DFT results

Within r²SCAN, Pd₆AuSb (space group P4/mmm, tetragonal) is found to have a states at the Fermi level of 0.69 per eV per atom.
Within r²SCAN, LiTl2VO4 (space group Cmc21) is found to have a mean electron effective mass of 1.60 m_e.
A (101) slab of KAlTe₂ (space group I4/mcm, tetragonal) (Te-terminated, with KAl beneath) was studied in r2SCAN+rVV10, where its surface energy equals 0.47 J/m2.
Within r²SCAN, La₃MnPd₁₂ (space group P4/mmm, tetragonal) is found to have a states at the Fermi level of 0.43 per eV per atom.
TaMnSi (space group Pnma, orthorhombic) was studied in r²SCAN, where its net magnetic moment equals 0.69 μB/atom.
Ag₂SiO₃ (space group P2₁2₁2₁, orthorhombic) (at 300 K) was studied in r²SCAN, where its frequency below which heat is carried (50%) equals 42 cm-1 and its frequency below which heat is carried (90%) equals 424 cm-1.
Within r²SCAN, W₅Si₃ on Ge (111) is found to have an interface energy of 1.38 J/m².
Within r²SCAN, Sm₃Cu₃Sb₄ (space group I4̄3d, cubic) is found to have a vibrational free energy (50 K) of 22 meV/atom, a vibrational free energy (100 K) of 17 meV/atom, a vibrational free energy (200 K) of -7 meV/atom, a vibrational free energy (298 K) of -43 meV/atom, a vibrational free energy (600 K) of -198 meV/atom and a vibrational free energy (1000 K) of -462 meV/atom.
Within r²SCAN, ZrBe₄C₃ (space group R3̄m, rhombohedral) is found to have a density of 4.02 g/cm³, an energy above competing phases of 60 meV/atom, a cohesive energy of 5.87 eV/atom and a states at Fermi level of 0.06 per eV per atom.
delafossite CuTaN2 (space group R-3m) was studied in HSE, where its theoretical least direct gap equals 1.74 eV and its theoretical band gap with spin-orbit coupling equals 1.43 eV. Measurements on it find a band gap of 1.5 eV (delafossite, powder, diffuse reflectance).
Ba₄Si₂Te₅Se₃ (space group P1, triclinic) was studied in r2SCAN+rVV10, where its electron mass (at 3° from c) equals 0.37 m_e, its electron mass (along a) equals 0.69 m_e and its electron mass (at 3° from the normal to the ac plane) equals 7.6 m_e.
Within r2SCAN+rVV10 with HSE06 band edges, a Te-on-Hg antisite in HgBeTe₂ (space group I4̄2d, tetragonal) (in the growth that favours it most) is found to have a formation energy with Fermi level at valence band top (charge +2) of 1.01 eV, a formation energy with Fermi level at valence band top (charge +1) of 1.10 eV, a formation energy with Fermi level at valence band top (charge 0) of 1.55 eV, a formation energy with Fermi level at valence band top (charge -1) of 2.88 eV and a formation energy with Fermi level at valence band top (charge -2) of 4.30 eV.
TlNi₃O₆ (space group C2/m, monoclinic) was studied in r2SCAN+U, where its electrons per atom (filled shells, Tl 6s) equals 0.9, its band centre from the valence band top (filled shells, Tl 6s) equals -5.66 eV, its electrons per atom (filled shells, Tl 6p) equals 0.6, its band centre from the valence band top (filled shells, Tl 6p) equals -4.14 eV, its electrons per atom (filled shells, Ni 3d) equals 8.1 and its band centre from the valence band top (filled shells, Ni 3d) equals -3.68 eV.
Y₂In₃ (space group Fdd2, orthorhombic) was studied in r²SCAN, where its reflectance (450 nm) equals 48 %, its reflectance (550 nm) equals 51 %, its reflectance (633 nm) equals 56 % and its reflectance (650 nm) equals 55 %.
Within r²SCAN, AgCu₂PS₄ (space group I4̄2m, tetragonal) is found to have an electron Frohlich coupling of 0.261, an electron polaron binding of 8.8 meV, an electron polaron mass of 0.25 m_e, a hole Frohlich coupling of 0.472, a hole polaron binding of 16 meV and a hole polaron mass of 0.82 m_e.
Within a dielectric-dependent hybrid + SOC, BaTiO3/SrSnO3 on BaTiO3(001) is found to have a hole barrier from the first layer into the second of 0.978 eV, a theoretical first layer's gap of 3.187 eV and a theoretical second layer's gap of 4.503 eV.